r²SCAN predicts that LaNiCuGa (space group R3m) has a states at the Fermi level per eV per atom of its element (La 5d) of 0.93, a states at the Fermi level per eV per atom of its element (La 4f) of 0.079, a states at the Fermi level per eV per atom of its element (Ni 3d) of 0.64, a states at the Fermi level per eV per atom of its element (Cu 3d) of 0.13, a states at the Fermi level per eV per atom of its element (Ga 4s) of 0.026 and a states at the Fermi level per eV per atom of its element (Ga 4p) of 0.59.
HSE06+D3(BJ) gives Pt4Se3S5 (space group Pm) (remark: doubtful: it includes the strain energy of another functional's geometry) an energy of mixing from PtS2 and PtSe2 in the R-3m structure of 6.327 meV/atom.
strained cells' levels (r²SCAN, without spin-orbit coupling) gives Ta2S9 (space group P-1) an electrons' deformation potential of 1.2 eV.
GGA-PBEsol predicts that a (001)-oriented surface of ZnWO4 (space group P2_1/c) (7.7 Å film) has a surface ionization energy of 7.11 eV.
r²SCAN+U predicts that a (10-10)-oriented surface of BaAg2MnV2O8 (space group P-3) (O (out of AgVO2) termination above AgVO (out of AgVO2) and O, from the bulk band edges) has a surface ionization energy of 6.33 eV.
r²SCAN predicts that CuBSe2 (space group C2/m) (at 300 K) has a frequency below which heat is carried (50%) of 57 cm-1 and a frequency below which heat is carried (90%) of 155 cm-1.
HSE predicts that Ag vacancy in CaLaAgTe3 (space group P21/m) has a transition level above valence band (0/-1) of 0.03 eV and a transition level below conduction band (0/-1) of 1.22 eV.
the Hubbard-I limit (on PBEsol, with multiplets scaled to measurement) gives Pr2HfAs2F4 (space group P-3m1) a f ion's valence in the Hubbard-I limit of 3 and an energy to bring an electron from the filled bands into the f shell, in the Hubbard-I limit of 4.3 eV.
r²SCAN+rVV10 gives the 1L MoSSe (Se side down)/Sn(101) interface a unrelaxed work of separation of 0.381 J/m², a spacing of 3.13 Å, a work function of the contact of 4.39 eV and a change of vacuum level on adding the sheet of 0.900 eV.
r²SCAN predicts that CaRu3O12 (space group R3c) has a magnetic moment of 0.12 μB/atom.
r²SCAN gives CaB2C14 (space group Pm) a formation energy of -0.09 eV/atom.
r²SCAN predicts that DyCo3B2 (space group P6/mmm) has a mean phonon frequency (Dy) of 119 cm-1, a mean phonon frequency (Co) of 238 cm-1 and a mean phonon frequency (B) of 509 cm-1.
HSE predicts that Cu3VSe3Te (space group R3m) has a lowest optical phonon at the zone centre (negative if imaginary) of 65.56 cm⁻¹.
r²SCAN+rVV10 predicts that ZrSnTe4 (space group Cmc2_1) has a bulk over shear modulus of 1.52, a longitudinal sound speed of 2.78 km/s, a transverse sound speed of 1.65 km/s, a mean sound speed of 1.82 km/s, a Debye temperature of 171 K and a minimum lattice thermal conductivity of 0.34 W/(m K).
HSE predicts that SnHg4Se2Te3 (space group R3m) has a calculated band gap of 0.00 eV.
r²SCAN gives Li4CrWPo2O12 (space group P1) a field gradient Vzz (Cr) of 3.45 ×10²¹ V/m², a field gradient's asymmetry (Cr) of 0.36, a quadrupole coupling size (Cr) of 12.5 MHz, a highest NQR line (Cr) of 6.38 MHz, a field gradient Vzz (W) of 16.0 ×10²¹ V/m² and a field gradient's asymmetry (W) of 0.24.
r²SCAN gives Sr4Zr3O10 (space group Pbca) a bulk modulus of 144 GPa.
PET-OMat-S (machine-learned potential) predicts that GaAl4N2As3 (space group I-4m2) has a lowest optical phonon at the zone centre (negative if imaginary) of 75.89 cm⁻¹.
r²SCAN with HSE06 band edges predicts that a tin atom occupying a bismuth lattice site in Bi3(TeO6)(BO3) (space group P6_3) has a transition level above valence band (+1/-1) of 2.41 eV and a transition level below conduction band (+1/-1) of 1.62 eV.
r²SCAN+U gives Mg2CrTaO6 (space group P2_1/m) a shear modulus of 107 GPa, a Young's modulus of 271 GPa, a Poisson ratio of 0.26, a density of 6.15 g/cm³, a hydrostatic bulk modulus of 190 GPa and a universal anisotropy index of 0.15.
r²SCAN+rVV10 predicts that ErAgTe2 (space group P-421m) (remark: without LO-TO splitting) has a highest zone-center phonon of 154 cm-1.
r²SCAN gives Sr3GeSe (space group Pnma) a calculated band gap of 0.58 eV.
r²SCAN+rVV10 shifted to the HSE06 gap gives Rb2TlBr5 (space group I4mm) a calculated onset above band gap of 0.26 eV, an onset of direct absorption at 10 per μm of 2.88 eV, a direct absorption at 589 nm of 0.00 per μm and an efficiency of an ideal solar cell 0.5 μm thick by direct absorption of 12.9 %.
r²SCAN predicts that MgTaB4 (space group Immm) has a nearest neighbours (B–B) of 1.76 Å, a nearest neighbours (Mg–B) of 2.44 Å and a nearest neighbours (Ta–B) of 2.45 Å.
r²SCAN gives Zr3Mn2Al (space group P4/mmm) a largest spin moment within a sphere of 3.68 μB.
r²SCAN gives ZnSeO4·H2O (space group C2/c) (at 300 K) an isochoric heat capacity of 2.42 MJ/(m³ K).
r²SCAN gives Mg3PtIn3 (space group P6_3/mmc) a reflectance (450 nm) of 76 %, a reflectance (550 nm) of 72 %, a reflectance (633 nm) of 71 % and a reflectance (650 nm) of 71 %.
r²SCAN with HSE06 band edges predicts that a fluorine atom occupying an oxygen lattice site in Cd2OSe (space group I-42d) (in the growth that favours it most) (remark: Its formation energy is below zero at every Fermi level, so either the crystal takes up this defect in bulk, or a competing phase that would limit it isn't listed) has a formation energy with Fermi level at valence band top (charge +1) of -1.06 eV.
r²SCAN predicts that CsLiPbF6 (space group P312) has an electron density of states mass of 1.2 m_e, an effective density of conduction states at 300 K of 3.5e+19 per cm³, a distance to the next conduction band of 4.27 eV, a hole mass of 6.5 m_e, a hole density of states mass of 12 m_e and an effective density of valence states at 300 K of 1.1e+21 per cm³.
r²SCAN predicts that CsMgAcF6 (space group Imma) has an electrons per atom (filled shells, F 2p) of 5.7 and a band centre from the valence band top (filled shells, F 2p) of -1.19 eV.
HSE predicts that RuSbO4 (space group P2/c) has a calculated least direct gap of 1.95 eV.
r²SCAN gives Pd5Pt2Ga3 (space group C2/m) a mean Bader basin volume (Pd) of 15.6 Å³, a mean Bader basin volume (Pt) of 18.2 Å³ and a mean Bader basin volume (Ga) of 11.0 Å³.